Calculated properties

Within r²SCAN, orthorhombic Hf6WZn5 in Cmmm, #65 is found to have an electric field gradient Vzz at W of 4.49 ×10²¹ V/m² and a tungsten electric field gradient (EFG) asymmetry parameter of 0.73.

Within GGA-PBEsol, Zn4S3Te in R3m (-1.5% uniaxial strain along [0001]) is found to have a strain energy Es of 1.638 meV atom⁻¹ and a σ (uniaxial, tension positive) of -1.639 GPa.

Within r²SCAN, hexagonal AgSe7SiY3 in P6_3, #173 is found to have a m*_DOS (electrons) of 1.4 m_0, an effective density of states for electrons at T = 300 K of 4.2e+19 per cm³, an energy separation to the next conduction band of 0.39 eV, a mh* of 0.98 m_0, a mdh* of 1.7 m_0 and an effective density of states at the valence band edge at 300 K of 5.5e+19 per cm³.

tetragonal B2FeRh5Sc2 in P4/mbm, #127 was studied in r²SCAN, where its site magnetic moment (max.) equals 3.47 μB, its magnetization equals 0.42 T, its absolute DOS spin polarization at EF equals 8 % and its ferromagnetic stabilization energy relative to the lowest competing magnetic order equals 47 meV per magnetic atom. Experiment gives B2FeRh5Sc2 (P4/mbm) a saturation moment per atom of 0.33 μB (ordered Ti3Co5B2 type, maximum measured value).

Within HSE06 + SOC, InAlAs (In fraction 0.8125)/GaAsSb (Sb fraction 0.75) on InP(001) is found to have a conduction band offset Ec(GaAs0.25Sb0.75) − Ec(In0.8125Al0.1875As) of 0.537 eV, a valence band offset Ev(In0.8125Al0.1875As) − Ev(GaAs0.25Sb0.75) of -0.654 eV, a computed band gap Eg of In0.8125Al0.1875As of 0.751 eV and a computed band gap Eg of GaAs0.25Sb0.75 of 0.634 eV.

Within r²SCAN, tetragonal Au3Cd in I4/mmm, #139 is found to have a shear modulus of elasticity of 24.7 GPa, a Young's modulus of 69.8 GPa, a lateral contraction ratio ν of 0.41, a density ρ of 16.2 g/cm3, an inverse volume compressibility of 131 GPa and a universal anisotropy index A^U of 0.87.

BiMnO3 in C2/c was studied in optB86b-vdW, where its net magnetization equals 0.80 μB/atom. Measurements on it find a saturation moment per atom of 0.72 μB (monoclinic distorted perovskite, ceramic, 5 K, magnetometry).

Within r²SCAN, a complex of N on the O site and an O-site vacancy in cubic scandium oxide is found to have a (2+/4+) defect level above the top of the valence band of 0.66 eV, a (+/2+) defect level above the top of the valence band of 0.90 eV, a (0/+) defect level above the top of the valence band of 3.09 eV and a (-/0) defect level above the top of the valence band of 3.81 eV.

rhombohedral Cl3Si in R-3, #148 (at 4 GPa) was studied in PET-OMAD-S+D3(BJ) (machine-learned potential), where its softest optical mode frequency at q = 0 (negative if unstable) equals 59.82 1/cm.

Tl2Sn2S5 in C2/c was studied in r2SCAN+rVV10, where its 3p orbital population per S atom (occupied states) equals 4.6 and its normalized first moment of the occupied S 3p projected density of states about the VBM equals -2.20 eV.

Within revPBE, rock-salt lead telluride is found to have a formation energy per atom of -0.42 eV/atom. As measured, it has a formation enthalpy of -68.6 kJ/mol (cubic, 298 K).

orthorhombic Ag7Al3 (110) in Pmm2, #25 (d_slab = 7.1 Å) was studied in r2SCAN+D3(BJ) (remark: doubtful: it includes the strain energy of another functional's geometry), where its surface energy γ equals 1.13 J m⁻².

CB electrons in trigonal Be2CaP2 in P-3m1, #164 was studied in r2SCAN + SOC (remark: The undoped crystal's own electrons and holes change the coefficient by 10 μV/K or more up to 10¹⁸ per cm³ at 900 K, and the second set's often at heavier doping and lower temperature too. Those values hang on the gap, and on giving electrons and holes the same relaxation time. r2SCAN usually makes a gap too narrow. HSE06 gives these bands a gap of 1.36 eV), where its Seebeck coefficient α for a doping density of 1e+18/cm³ at 900 K equals -586 μV K⁻¹, its Seebeck coefficient α for a doping density of 1e+19/cm³ at 900 K equals -523 μV K⁻¹, its Seebeck coefficient α for a doping density of 1e+20/cm³ at 900 K equals -327 μV K⁻¹ and its Seebeck coefficient α for a doping density of 1e+21/cm³ at 900 K equals -135 μV K⁻¹.

Within r2SCAN+rVV10, Fm-3m Ca(100) deposited on Fddd TiSi2(001), lattice match 3 is found to have a work of separation of 1.69 J m⁻², a minimum interfacial distance of 2.84 Å and a contact potential difference of -0.854 eV.

Within rMS-RPBEl, trigonal Se4TaTe2Ti2 in P3m1, #156 (remark: doubtful: the average over energy may be far from the value at the Fermi level itself, and can even change the other way) is found to have a N(E) within ~0.2 eV of EF of 0.691 states/eV per atom.

Within r2SCAN, against HSE06's band edges, Al on the Ti site in monoclinic barium pentatitanate in P2_1/c, #14 is found to have a donor ionisation energy (EC − ED) of 3.19 eV, an acceptor ionization energy of 1.10 eV and a depth of the defect's deepest level from the nearer band edge of 1.10 eV.